Computed values

Compound & Space group & System & Theory & Remark & Result & experimental value \\
\hline
Pt$_2$CuAl intermetallic & I$\bar{4}$m2 & - & AM05 & - & DOS within ~0.2 eV of E$_F$ 0.373 states/eV per atom & - \\
sodium beryllium arsenide NaBeAs & P6$_3$/mmc & - & r²SCAN & - & mean atomic volume 18.7 A^3/atom & volume = 18.85 Å³/atom (diffraction) \\
FrLi(N$_3$)$_2$ & I$\bar{4}$2d & - & r2SCAN+rVV10 & - & E$_f$ -0.20 eV/atom & - \\
calcium beryllium arsenide CaBe$_2$As$_2$ & P$\bar{3}$m1 & - & r2SCAN+D3(BJ) & - & electron band mass 0.39 mₑ & - \\
NaSrPo$_3$ & Cmcm & - & r2SCAN+rVV10 & - & total magnetic moment per atom 0.00 μB per atom & - \\
layered lithium cobalt oxide & R$\bar{3}$m & under 5 GPa & GGA-PBEsol & doubtful & computed min. direct gap 1.052 eV & - \\
TaHfWC3 & I4mm & - & GGA-PBEsol & - & c$_{33}$ 728.5 GPa; c$_{44}$ 166.2 GPa; Poisson's ratio (Voigt–Reuss–Hill average) 0.240; v$_L$ (polycrystal) 6.447 km/s; aggregate shear-wave velocity V$_S$ 3.769 km/s; Debye temperature derived from elastic moduli 558.7 K & - \\
B20 manganese monosilicide & P2$_1$3 & (001) surface plane, slab thickness = 4.5 Å & GGA-PBEsol & - & surface energy per unit area 2.42 J/m^2 & - \\